crystal; space group; case; theory; remark; result; lab value
Ba2O6SrW; C2/m; holes; r2SCAN+SOC; -; "Seebeck coefficient (1e+18 cm⁻³ doping, 900 K) 850 uV/K; Seebeck coefficient (1e+19 cm⁻³ doping, 900 K) 652 uV/K; Seebeck coefficient (1e+20 cm⁻³ doping, 900 K) 454 uV/K; Seebeck coefficient (1e+21 cm⁻³ doping, 900 K) 260 uV/K"; -
Na2NpS4Ti; P2/m; -; r2SCAN; -; "conduction-band density-of-states effective mass 3.6 mₑ; 300 K effective density of conduction-band states NC 1.7e+20 per cm³; energy separation to the next conduction band of the same spin 0.21 eV; hole effective mass mh* 1.2 mₑ; effective hole mass for density of states calculations 2.9 mₑ; hole effective density of states (Nv) at room temperature 1.2e+20 per cm³"; -
As2Cs2LiLu; Ibam; -; r2SCAN+rVV10; -; "E_hull 0.0 meV atom⁻¹; crystal binding energy relative to isolated atoms 3.30 eV per atom; crystallographic density Dx 5.15 g/cm³"; -
YSc3Pd8Sn4; R-3m; -; r2SCAN; -; "ħω_p (intraband, unscreened) 3.99 eV; lowest bare plasma energy over all polarisations 3.61 eV; lowest bulk plasmon energy 12.96 eV; Q_LSP (−ε′/ε″) at 633 nm 0.37; solar-weighted absorptance of an optically thick sample 46 %; T_lum (film thickness 10 nm) 42 %"; -
PtTe4Ti; P-3m1; -; r2SCAN+rVV10; -; frequency of the lowest Γ-point optical mode (negative values denote imaginary frequencies) 28.81 cm^-1; -
Ac2O2Se; P-3m1; T = 600 K; r2SCAN; -; "median mean free path of heat carriers 26 nm; median velocity of the phonons responsible for heat conduction 2.1 km s⁻¹; median relaxation time of heat-carrying phonons 12 ps"; -
bixbyite In2O3; -; Pt_i diffusion, doubly positive; CCSD(T) embedded in RPA+; "r2SCAN's barrier changed by +0.32 eV from the smaller supercell to the larger, so it may not be converged in the cell's size; r2SCAN's value in the smaller cell, where this and the later corrections are taken, differs from the larger cell's by 0.32 eV; In earlier runs, with structures that HSE06 relaxed itself, its barrier was 1.31 eV, so r2SCAN's may not suit this or the later methods; The program warned of embedding_open_shell_cut; this method missed its lab check"; migration energy for three-dimensional diffusion 1.29 eV; -
AgK2S4Ta(001) surface; Fddd; top layer K, then 2 S; r2SCAN+rVV10; -; outward displacement of the outermost K atoms relative to the slab centre -0.14 angstrom; -
AlFe2Ti; P4/mmm; -; r2SCAN+SOC; -; spin magnetization 0.60 T; AlFe2Ti (phase not stated): saturation moment per atom = 0.0275 μB (4.2 K)
Li3PaS6V2; C2/m; -; r2SCAN; -; total magnetic moment per atom 0.00 Bohr magnetons per atom; -
Cs2S4Zn3; Ibam; holes; r2SCAN+SOC; -; "Seebeck coefficient (1e+18 cm⁻³ doping, 900 K) 784 uV/K; Seebeck coefficient (1e+19 cm⁻³ doping, 900 K) 586 uV/K; Seebeck coefficient (1e+20 cm⁻³ doping, 900 K) 389 uV/K; Seebeck coefficient (1e+21 cm⁻³ doping, 900 K) 199 uV/K"; -
Cr2N6Sr5; C2/c; -; r2SCAN; -; "single-crystal elastic constant C11 148 GPa; single-crystal elastic constant C12 62.9 GPa; single-crystal elastic constant C13 46.3 GPa; single-crystal elastic constant C22 109 GPa; single-crystal elastic constant C23 72.3 GPa; single-crystal elastic constant C33 158 GPa"; -
Ge2Rh2U; P4/nmm; -; r2SCAN; -; DOS at the Fermi level 0.68 per eV per atom; -
Cs4GeO4; P-1; -; r2SCAN; -; formation energy per atom -1.75 eV per atom; -
Zr2V3Ru; P63/mmc; -; r2SCAN; -; "average Bader volume per Zr atom 15.3 Å^3; average Bader volume per V atom 14.9 Å^3; average Bader volume per Ru atom 23.7 Å^3"; -
antiperovskite CTi3Tl(210) surface; -; -; r2SCAN; -; surface energy σ 2.28 J m⁻²; -
Dy2S3; Pnma; -; r2SCAN0; -; formation energy per atom -2.50 eV per atom; -
AsGaO4; I4_1/amd; -; SevenNet-0 (machine-learned potential); -; average volume per atom 10.9 Å³/atom; AsGaO4 (P3121): volume = 13.61 Å³/atom (173 K, diffraction)
CuIP4Se4; Cmce; -; r2SCAN+rVV10; -; "principal EFG component Vzz at the Cu site -1.87 ×10²¹ V/m²; Cu-site field-gradient asymmetry parameter 0.29; Cu NQCC (absolute value) 9.92 MHz; highest-frequency Cu NQR line 5.03 MHz; principal EFG component Vzz at the I site -30.7 ×10²¹ V/m²; I-site field-gradient asymmetry parameter 0.89"; -
Ba3O6W; C2/m; -; r2SCAN; -; "percentage lattice strain Δa/a at 1% volume dilatation 0.33; percent change in lattice parameter b per 1% change in volume 0.40; % change in c per 1% change in cell volume 0.21"; -
potassium lanthanum sulfide (10-14) covered by Ti2GaN (10-10); -; -; r2SCAN+rVV10; this method failed a lab check: work of separation; ideal work of separation (W_sep) 0.622 J m⁻²; -
MgWRh2; P4/mmm; +3% biaxial strain in the (100) plane; HSE06; doubtful; "average electron speed at the Fermi level 6.412 10⁵ m/s; E(ε) − E(0) 30.15 meV atom⁻¹"; -
NpCoBeP2; I-4m2; -; r2SCAN; -; formation energy per atom -0.79 eV per atom; -
YGeS; P4/nmm; -; r2SCAN; -; "yttrium 4d density of states at the Fermi energy per eV per yttrium atom 0.35; germanium 4s density of states at the Fermi energy per eV per germanium atom 0.035; germanium 4p density of states at the Fermi energy per eV per germanium atom 0.44; sulfur 3p density of states at the Fermi energy per eV per sulfur atom 0.053"; -
Sc3Ru3Ge2B; P-62m; (0001) surface, ending in Sc3B over Ru3Ge2; r2SCAN; -; work function Φ 2.96 eV; -
IrRe3; Pm-3m; -; PBEsol; -; "G_Hill 226.3 GPa; VRH Young's modulus 570.8 GPa; elastic tensor component C11 598.9 GPa; elastic tensor component C12 298.0 GPa; elastic tensor component C44 297.6 GPa; Poisson's ratio from the Hill-averaged bulk and shear moduli 0.261"; -
Ca2MgBiN; P4/mmm; holes; HSE06+SOC; -; "maximum PF/τ at room temperature 1.8 ×10¹⁰ W/(m K² s); maximum PF/τ at 600 K 6.3 ×10¹⁰ W/(m K² s); maximum PF/τ at 900 K 13 ×10¹⁰ W/(m K² s)"; -
Br8Ce3Cs2; P-1; -; r2SCAN+U; -; "principal EFG component Vzz at the Cs site -8.28 ×10²¹ V/m²; Cs-site field-gradient asymmetry parameter 0.47; Cs NQCC (absolute value) 0.687 MHz; highest-frequency Cs NQR line 0.144 MHz"; -
Cd2OS; I-42d; -; r2SCAN; -; ε∞ (r2SCAN) 6.09; -
CHgNiRh2; P4/mmm; -; rev-vdW-DF2; -; formation energy per atom 0.07 eV per atom; -
SrSi7P10; P1; -; r2SCAN; signs depend on the cell's orientation; "NLO coefficient d14 -24.0 pm/V; NLO coefficient d22 -14.5 pm/V; NLO coefficient d13 10.3 pm/V; NLO coefficient d16 1.18 pm/V"; -
Ba0.5Pb0.5HfO3/Ba0.5Pb0.5SnO3 on Ba0.5Pb0.5SnO3(001); -; -; a dielectric-dependent hybrid+SOC; this method failed a lab check: barrier for electrons; conduction band offset of Ba0.5Pb0.5SnO3 with respect to Ba0.5Pb0.5HfO3 -1.919 eV; -